DFT results

- TaYbSr2O6 in P2_1/c, #14, at a temperature of 300 K: DFT-r2SCAN median mean free path of heat-carrying phonons 26 nm, median group velocity v_g of the heat carriers 2.7 km s⁻¹, median τ_ph (heat carriers) 10 ps
- Gd0.25La1.75CuO4 in I4/mmm, #139, configurationally random alloy: DFT-r2SCAN mixing enthalpy 3.3 meV atom⁻¹, regular-solution interaction parameter 0.104 eV per shared site, total spin moment per atom 0.00 μB per atom, theoretical density 6.87 g/cc, relative excess volume V^E/V_Vegard 0.0 %
- Ti5Si4(001) (P4_12_12) on top of Bi2MgO6(100) (P4_2/mnm): r2SCAN+rVV10 minimum distance across the interface d_min 1.68 Å, potential step due to the interface dipole -3.12 eV
- AuCuSe2S2 in P2_1/m, #11, at a temperature of 600 K: DFT-r2SCAN intragranular κ_lat along the a axis (grain size 100 nm) 0.78 W/(m·K), b-axis lattice thermal conductivity of a single 100 nm grain 2.0 W/(m·K), intragranular κ_lat along the c axis (grain size 100 nm) 2.1 W/(m·K)
- (100) Al2ZnSe2S2 surface in C2, #5, outermost layer Se (out of SeS), subsurface S (out of SeS) and ZnAl2: DFT-r2SCAN position of filled surface states above the valence band edge 0.98 eV, tensile surface stress τ averaged over in-plane directions 0.0 N/m
- layered perovskite lanthanum dititanate in P2_1, #4: DFT-r2SCAN first moment of the normalized lanthanum partial phonon density of states 126 cm⁻¹, first moment of the normalized titanium partial phonon density of states 325 cm⁻¹, first moment of the normalized oxygen partial phonon density of states 405 cm⁻¹
- PtMgLiGe in F-43m, #216: DFT-PBEsol volume 14.8 Å³ per atom
- Ru2HoP2 in I4/mmm, #139: DFT-r2SCAN bulk elastic modulus 182 GPa
- indium monosulfide (InS) in Pnnm, #58, -4.5% isotropic strain within the (010) plane: DFT-r2SCAN (remark: without LO-TO splitting) highest-frequency Γ mode without LO–TO splitting 332 cm⁻¹ [experimental value: unstrained InS (Pnnm): highest zone-centre phonon = 317.6 cm⁻¹ (single crystal, 300 K, Raman scattering)]
- ScZr4N in C2/c, (20-1) surface: DFT-r2SCAN surface energy per unit area 1.85 J m-2
- Ru3Ta2La in P4/mmm, #123, neutral Ru antisite on the Ta site (RuTa), cell size N_atoms = 24: DFT-r2SCAN density of states within about 0.4 eV of the Fermi energy 0.680 states/eV per atom
- BiBr3 in C2/m: r2SCAN+rVV10 m_e* 0.73 m0